Crystal & Space group & Method & Remark & Formation energy [eV per atom] & observed \\
\hline
Al$_2$PdO$_4$ & #74 & DFT (r2SCAN) & - & -2.25 & - \\
SnFeMn & #62 & hybrid DFT (HSE06) & doubtful & 0.01 & - \\
colquiriite-type AlSrLiF$_6$ & - & DFT (r2SCAN) & - & -3.87 & - \\
ScAgBaSe$_2$S & #63 & DFT (r2SCAN) & - & -1.70 & - \\
Ni5Cu & Amm2 & DFT (r2SCAN) & - & 0.06 & - \\
PoGa$_2$Se$_4$ & #87 & mBEEF & - & -0.46 & - \\
Sn$_3$TaS$_5$Se$_3$ & #6 & DFT-PBEsol & doubtful: it includes the strain energy of another functional's geometry & -0.49 & - \\
ScPTe & #25 & r²SCAN+rVV10 & - & -1.06 & - \\
Cs2Se2S & Pmc21 & DFT (r2SCAN) & - & -0.99 & - \\
Pd4Au5 & Immm & DFT (r2SCAN) & - & -0.09 & - \\
ZrRuFeSi & F-43m & DFT (r2SCAN) & - & -0.51 & - \\
IrFe$_3$N & #221 & DFT (r2SCAN) & doubtful & -0.07 & - \\
Ni$_2$VSi$_2$ & #127 & SOGGA11 & - & -0.31 & - \\
C12H13ClN2O & Pmn21 & r²SCAN+rVV10 & - & -0.18 & - \\
C$_8$H$_{20}$AuClN$_4$O$_2$ & #15 & r²SCAN+rVV10 & - & -0.28 & - \\
orthorhombic K$_2$SO$_4$ & - & rev-vdW-DF2 & - & -1.98 & formation enthalpy -1433 kJ/mol (arcanite, orthorhombic, 298 K) \\
Ni$_2$Ba$_3$O$_5$ & #65 & DFT-PBEsol & - & -1.92 & - \\
Bi$_2$AuBa$_4$As$_2$ & #12 & r²SCAN+rVV10 & - & -1.04 & - \\
SmNd$_2$K$_3$Se$_6$ & #12 & r²SCAN+rVV10 & - & -2.04 & - \\
beta-GaN & - & DFT (LDA) & - & -0.71 & GaN (P63mc): formation enthalpy -160 kJ/mol (298 K, thermochemical tables) \\
TaGaCa$_2$O$_6$ & #12 & DFT (r2SCAN) & - & -3.03 & - \\
Cs$_2$Pb$_2$C$_3$O$_9$ & #199 & DFT (r2SCAN) & - & -1.66 & - \\
Au$_3$Pd$_6$Cr & #11 & DFT (r2SCAN) & - & -0.09 & - \\
TiHf$_2$Sc$_3$C$_4$ & #164 & DFT (r2SCAN) & - & -0.79 & - \\